DFT results

Compound & Space group & System & measured & Functional & C$_{v}$ (r2SCAN, harmonic, T = 298 K) [J/(mol K)] \\
\hline
KF & P63/mmc & - & KF (Fm-3m): heat capacity = 11.79 cal/(mol K) & r2SCAN, harmonic, at constant volume & 47.0 \\
monoclinic Ca$_{7}$SnGe$_{16}$O$_{40}$ & C2 & - & - & r2SCAN, harmonic, at constant volume & 1165 \\
rhombohedral BiInS$_{2}$ & R$\bar{3}$m & - & - & r2SCAN, harmonic, at constant volume & 96.8 \\
hexagonal NbMnGe & P$\bar{6}$2m & - & - & r2SCAN, harmonic, at constant volume & 69.3 \\
β-Ba$_{2}$TiO$_{4}$ & - & - & heat capacity = 149 J/(mol K) (298 K) & r2SCAN, harmonic, at constant volume & 143.5 \\
Cs2HfSe3 & Cmcm & - & - & r2SCAN+rVV10, harmonic, at constant volume & 145.2 \\
cubic Pb$_{31}$SnSe$_{32}$ & Pm$\bar{3}$m & - & - & r2SCAN+rVV10, harmonic, at constant volume & 1574 \\
orthorhombic Al$_{2}$TiO$_{5}$ & Pnma & - & Al2TiO5 (Cmcm): heat capacity = 136.4 J/(mol K) (298 K) & r2SCAN, harmonic, at constant volume & 135.2 \\
cubic PdIn$_{2}$ & Fm$\bar{3}$m & - & - & r2SCAN, harmonic, at constant volume & 72.9 \\
NaPbF3 & R3c & - & - & r2SCAN, harmonic, at constant volume & 114.5 \\
orthorhombic Ba$_{2}$Ta$_{2}$O$_{7}$ & Cmcm & - & - & r2SCAN, harmonic, at constant volume & 219 \\
orthorhombic HgCd$_{2}$Te$_{2}$Se & Cmc2$_{1}$ & - & - & r2SCAN+rVV10, harmonic, at constant volume & 145.8 \\
monoclinic BaAu$_{2}$Sb$_{2}$ & P2$_{1}$/m & - & - & r2SCAN, harmonic, at constant volume & 123.0 \\
Li2MoO4 & Fd-3m & - & Li2MoO4 (R-3): heat capacity = 132.4 J/(mol K) (298.15 K, low-temperature calorimetry) & r2SCAN, harmonic, at constant volume & 130.9 \\
cubic BaSnO$_{3}$ & - & - & - & r2SCAN, harmonic, at constant volume & 103.0 \\
tetragonal Lu$_{2}$UO$_{6}$ & P4$_{2}$/mnm & - & - & r2SCAN, harmonic, at constant volume & 180.9 \\
orthorhombic Ti$_{2}$Pd$_{3}$ & Cmcm & - & - & r2SCAN, harmonic, at constant volume & 118.5 \\
tetragonal U$_{3}$Si & I4/mmm & element: U & U3Si (I4/mcm): heat capacity = 128.9 J/(mol K) (polycrystal, 324 K, arc-melted, cast and annealed) & r2SCAN, harmonic, at constant volume & 94.8 \\
trigonal MnRu$_{2}$Ga$_{3}$ & P$\bar{3}$m1 & - & - & r2SCAN, harmonic, at constant volume & 140.4 \\
hexagonal YGa$_{2}$ & P6/mmm & element: Ga & - & r2SCAN, harmonic, at constant volume & 71.1 \\
hR24-WB$_{3}$ & R$\bar{3}$m & - & - & r2SCAN, harmonic, at constant volume & 57.6 \\
tetragonal AuAlTe$_{2}$ & I$\bar{4}$2d & element: Au & - & r2SCAN+rVV10, harmonic, at constant volume & 94.4 \\
Zn3InGaO6 & R3m & - & - & r2SCAN, harmonic, at constant volume & 216 \\
cubic CuBC$_{4}$N$_{4}$ & P$\bar{4}$3m & - & - & r2SCAN, harmonic, at constant volume & 164 \\
orthorhombic HgZn$_{3}$Te$_{4}$ & Pmn2$_{1}$ & - & - & r2SCAN+rVV10, harmonic, at constant volume & 192.8 \\
rhombohedral PdPtTe$_{3}$ & R$\bar{3}$m & - & - & r2SCAN+rVV10, harmonic, at constant volume & 120.5 \\
Cu2NiO3 & I4/mmm & - & - & r2SCAN, harmonic, at constant volume & 126.6 \\
tetragonal Zr$_{2}$Si & I4/mcm & - & - & r2SCAN, harmonic, at constant volume & 68.1 \\
FeBe3 & Pm-3m & - & - & r2SCAN, harmonic, at constant volume & 68.8 \\
Sr2TaO4 & I4/mmm & - & - & r2SCAN+rVV10, harmonic, at constant volume & 146.3 \\
rhombohedral Ti$_{3}$BeB$_{5}$ & R32 & - & - & r2SCAN, harmonic, at constant volume & 135.0 \\
orthorhombic TiMoB$_{2}$ & Amm2 & - & - & r2SCAN, harmonic, at constant volume & 69.2 \\